Computed values

HSE06 predicts that BaSr2I6 (R-3m) has a computed smallest direct gap of 4.855 eV.

PBEsol+D3(BJ) predicts that MgZn2O3 (C2221) has a computed smallest direct gap of 1.441 eV. As measured, MgZn2O3 (alloy, P63mc) has a band gap of 3.99 eV (film, optical transmission).

LDA gives C11H7N (P21) (at 6 GPa) a computed smallest direct gap of 2.340 eV.

HSE06 predicts that Ag4TeO5 (I4/m) has a computed smallest direct gap of 1.011 eV.

LDA gives Y6WS12 (R-3) (ε_biax = -2.4% in the (0001) plane) a computed smallest direct gap of 0.775 eV.

r²SCAN+rVV10 predicts that In3AlN4 (P-43m) (+2% biaxial strain in the (001) plane) has a computed smallest direct gap of 0.754 eV.

mBEEF gives PH4Br (P4/nmm) (+4.5% shear strain between [100] and [001]) a computed smallest direct gap of 4.946 eV.

B3LYP gives Sn6STe5 (P-3m1) a computed smallest direct gap of 0.890 eV.